DFT results

Ho₂ZnTiO₆ [P2₁/m] was studied in r²SCAN, where its formation energy equals -3.3 eV per atom. Within PBEsol, Al3Ga3P2As2Sb2 [Pc] (2 + 2 superlattice) (remark: doubtful) is found to have an effective mass of electrons of 0.38 m_e. CoNiZr₂O₆ [R3] was studied in PBEsol, where its maximum local spin moment equals 2.516 μ_B. Within r²SCAN+U, lithium cobalt oxide [R3m] (remark: without LO-TO splitting) is found to have a highest-frequency Γ mode without LO–TO splitting of 622 cm-1. In the lab, LiCoO2 (rhombohedral layered, R-3m) shows a highest zone-centre phonon of 595 cm⁻¹ (Raman spectroscopy). Within PBEsol, YAgSn [P6₃mc] (remark: doubtful) is found to have a room-temperature resistivity of 27 micro-ohm cm. rock salt barium oxide was studied in LDA, where its volume per atom equals 20 Å³ per atom. Within HSE06, K₂BeZnP₂ [Pmmn] is found to have a calculated minimum direct energy gap of 1.63 eV, a mass density of 2.61 g cm⁻³ and an E_compound − E_competing phases of 29 meV per atom. Within optB86b-vdW, Bi₄Te₂S [R3̄m] is found to have a volume per atom of 32 Å³ per atom. Within r²SCAN, the (112̄0) surface of In₃GaN₄ [R3m] (3.4 Å film) (remark: doubtful: it includes the strain energy of another functional's geometry) is found to have a surface energy per unit area of 1.2 J/m^2. Mn3Ni2Ga [Pmmm] was studied in r²SCAN, where its net magnetization equals 1.4 Bohr magnetons per atom. Within r²SCAN+U, perovskite CaCrO₃ is found to have a mass density of 4.44 g cm⁻³ and an E_compound − E_competing phases of 46 meV per atom. Within r²SCAN, HgSb₂O₆ [P3̄1m] is found to have a mass density of 7.50 g cm⁻³, an E_compound − E_competing phases of -11 meV per atom and a cohesive energy per atom of 3.79 eV per atom. RaCuN [P4₂/mmc] was studied in r²SCAN+rVV10, where its net magnetization equals 0.0 Bohr magnetons per atom. The (010) surface of FeNiB₂ [Pmc2₁] (11.7 Å film) was studied in PBEsol, where its surface energy per unit area equals 3.1 J/m^2. Within r²SCAN+D4, Bi₂AlI₅ [C2/m] is found to have a mass density of 5.23 g cm⁻³ and an E_compound − E_competing phases of 33 meV per atom. Within PBE, β-silicon carbide (-1% uniaxial strain along [001]) is found to have a hole conductivity effective mass (directional harmonic mean) of 0.490 m_e, an energy difference ΔE with respect to the unstrained lattice of 1.058 meV per atom and a uniaxial tensile stress (negative in compression) of -3.152 GPa. When unstrained SiC (3C, F-43m) is measured, the hole mass is 0.45 m_e.